First-principles data

wurtz-stannite Cu₂HgSiS₄
functional: r2SCANh, of the electrons alone, at long wavelengths
birefringence: 0.127
refr. index: 2.661

TiFeNiPt (space group Pmmm)
functional: r2SCAN
L*: 85
a*: -1
CIELAB b*: 4
metric chroma C*ab: 4

HfV₄Mn₅ (space group P4/mmm)
functional: r2SCAN
Re(ε) at 633 nm: 4.8
dielectric loss factor ε″ at 633 nm wavelength: 18

CrZrWN₃ (space group P3m1)
functional: PBEsol
frequency of the lowest Γ-point optical mode (negative values denote imaginary frequencies): 117.3 1/cm

Nb₃Mn₂Fe (space group P4/mmm)
functional: r2SCAN
Re(ε) at 633 nm: 6.5
dielectric loss factor ε″ at 633 nm wavelength: 40

Ge₄Se₉ (space group Pca2₁), substitutional fluorine impurity at the selenium site, Wyckoff position 4a (0.15, 0.34, 0.48)
functional: DD-RSH-CAM
zero-phonon transition energy for electron capture by the q = +1 defect: 1.57 eV
relaxation energy for electron capture in charge state +1: 1.22 eV
avg. phonon energy (e⁻ capture at q = +1): 14 meV
HR factor S, lower limit (e⁻ capture, charge state +1): 90.1
classical nonradiative multiphonon (NMP) barrier for electron capture in charge state +1: 0.03 eV

Y₁₂Ge₅S₂₈ (space group P1)
functional: r2SCAN + SOC
VB spin splitting: 9 meV
coefficient α of the SOC-induced valence-band spin splitting: 0.10 eV Å
magnitude of the conduction-band spin splitting: 0.00 meV

CuAg₂Au₉ (space group P4/mmm)
functional: r2SCAN
Cu 3d partial density of states at the Fermi level per eV per Cu atom: 0.075
Ag 4d partial density of states at the Fermi level per eV per Ag atom: 0.035
Au 5d partial density of states at the Fermi level per eV per Au atom: 0.090

Li₃PaPu₂Se₆ (space group C2/m)
functional: r2SCAN
spontaneous magnetization: 0.47 T
spin polarization P at the Fermi energy: 100 %

CuInSSe (space group I2₁2₁2₁)
functional: r2SCAN+SOC
mean atomic volume: 22.8 Å^3/atom

Fe8Ge2Si9 (space group P4/mmm)
functional: r2SCAN
ΔEf: -0.19 eV/atom

Ni₈Ge₂As (space group C2/m)
functional: r2SCAN
As quadrupolar coupling constant CQ (absolute value): 44.8 MHz
highest As NQR frequency: 22.6 MHz

Ti₂Sn (space group P6₃/mmc), at a temperature of 300 K
functional: r2SCAN
median mean free path of heat carriers: 30 nm
median phonon group velocity (heat-carrying modes): 3.0 km s⁻¹
median lifetime of heat-carrying phonons: 9.6 ps

Mg₅Pd₆Si (space group Cmmm)
functional: r2SCAN
resistivity–mean free path product along the worst axis: 11.5 ×10⁻¹⁶ Ω m²

BaSr₃Cu₈(BO₃)₈ (space group P222)
functional: r2SCAN
net spin moment: 0.00 μB per atom

Rb2TeSe2 (space group Cmc21), (010) surface, ending in Te over 2 Se, from the bulk band edges
functional: HSE06
CBM depth below vacuum: 3.45 eV

MgZn(SO₄)₂ (space group P2₁/c)
functional: r2SCAN
remark: has imaginary modes
ε_inf: 2.66
refr. index: 1.63
birefringence: 0.015
optical reflectivity at photon energies below Eg: 0.058
electronic polarizability volume: 11.7 Å³ per formula unit
ωLO,max: 1274 1/cm

Ba₂NiF₆ (001) surface (space group I4/mmm), NiF₂-terminated, with F beneath, from the bulk band edges
functional: HSE06
surface ionization potential: 7.16 eV

AgCu₃In₄Te₈ (space group P1)
functional: r2SCAN + SOC
remark: The undoped crystal's own electrons and holes change the coefficient by 10 μV/K or more up to 10¹⁸ per cm³ at 600 K and up to 10¹⁹ at 900 K, and the second set's often at heavier doping and lower temperature too. Those values, of which some even have their sign reversed, hang on the gap, and on giving electrons and holes the same relaxation time. r2SCAN usually makes a gap too narrow. HSE06 gives these bands a gap of 0.75 eV
S (undoped, third-best conducting axis, 300 K): -389 uV/K
S (undoped, third-best conducting axis, 600 K): -183 uV/K
S (undoped, third-best conducting axis, 900 K): -116 uV/K

TiAl3-type NbGa₃, p-type transport
functional: r2SCAN + SOC
remark: The undoped crystal's own electrons and holes change the coefficient by 10 μV/K or more up to 10²¹ per cm³ at 300 K, up to 10²¹ at 600 K and up to 10²¹ at 900 K, and the second set's often at heavier doping and lower temperature too. Those values, of which some even have their sign reversed, hang on the overlap, and on giving electrons and holes the same relaxation time. HSE06 gives these bands no gap
Seebeck coefficient at 600 K and a carrier concentration of 1e+18 cm⁻³: 3 uV/K
Seebeck coefficient at 600 K and a carrier concentration of 1e+19 cm⁻³: 3 uV/K
Seebeck coefficient at 600 K and a carrier concentration of 1e+20 cm⁻³: 4 uV/K
Seebeck coefficient at 600 K and a carrier concentration of 1e+21 cm⁻³: 24 uV/K

AuTaBr₆ (space group R3̄), at 4 GPa
functional: GLLB-SC
remark: doubtful
hole effective mass (harmonic mean over directions): 0.653 m_0

Cu₃HfTa₃O₁₂ (space group R3)
functional: r2SCAN
remark: the magnetic order is undecided
highest magnetic moment on any atom: 0.62 μ_B
spontaneous magnetization: 0.11 T
lowest energy among non-FM spin configurations, referenced to FM: 0.0 meV per magnetic atom

Ag₂Pb₃Br₈ (space group C2/m)
functional: r2SCAN+rVV10 shifted to the HSE06 gap
refractive index n (λ → ∞): 2.16
ε_inf: 4.67
refractive index at 589 nm: 2.26
Δn(λ → ∞): 0.072
refractive-index anisotropy at 589 nm: 0.081
νd: 15

Mg4TiSiO8 (space group F-43m)
functional: rigid-ion Morse (force field)
B0: 165 GPa

Sn₆S₅Te (space group C2/m)
functional: SevenNet-0 (machine-learned potential)
frequency of the lowest Γ-point optical mode (negative values denote imaginary frequencies): -78.07 1/cm

Cu3TeS3Cl (space group R3m)
functional: r2SCAN
electric field gradient Vzz at Cu: 1.85 ×10²¹ V/m²
ηQ(Cu): 0.59
Cu quadrupolar coupling constant CQ (absolute value): 9.86 MHz
highest Cu NQR frequency: 5.21 MHz
electric field gradient Vzz at Te: -32.3 ×10²¹ V/m²
ηQ(Te): 0.00

CaF₂ (space group Fm3̄m), hydrogen–lanthanum defect pair (Hᵢ–La_Ca)
functional: HSE06
remark: the host may rearrange around La_Ca–H_i(-1)
μ_spin(q = -1): 1 μ_B

CoMn3Ni4 (space group P4/mmm), +1.6% uniaxial strain along [110]
functional: MEAM (force field)
remark: not the ground state
frequency of the lowest Γ-point optical mode (negative values denote imaginary frequencies): 65.95 1/cm

cubic Na₃Sb, uniaxially strained by +0.5% along [001]
functional: LDA
mean atomic volume: 24.4 Å^3/atom
observed: unstrained Na3Sb (P63/mmc): volume = 29.48 Å³/atom (diffraction)

Cs2PbGeBr6 (space group Fm-3m)
functional: r2SCAN+rVV10
germanium 4s band centre (filled states only, valence band top at zero): -7.14 eV
occupation n_4p per Ge atom: 1.7
occupation n_4p per Br atom: 5.5
bromine 4p band centre (filled states only, valence band top at zero): -3.09 eV

CsYCdTe3 (space group Cmcm)
functional: r2SCAN+rVV10 shifted to the HSE06 gap
refractive index n (λ → ∞): 2.52
ε_inf: 6.36
refractive index at 589 nm: 2.79
Δn(λ → ∞): 0.162
refractive-index anisotropy at 589 nm: 0.241
optical absorption edge at 1 μm⁻¹ (direct transitions only): 2.39 eV

BaHgIn₃ (space group I4mm)
functional: r2SCAN
Ba 5d partial density of states at the Fermi level per eV per Ba atom: 0.39
Hg 5d partial density of states at the Fermi level per eV per Hg atom: 0.022
In 5s partial density of states at the Fermi level per eV per In atom: 0.067
In 5p partial density of states at the Fermi level per eV per In atom: 0.36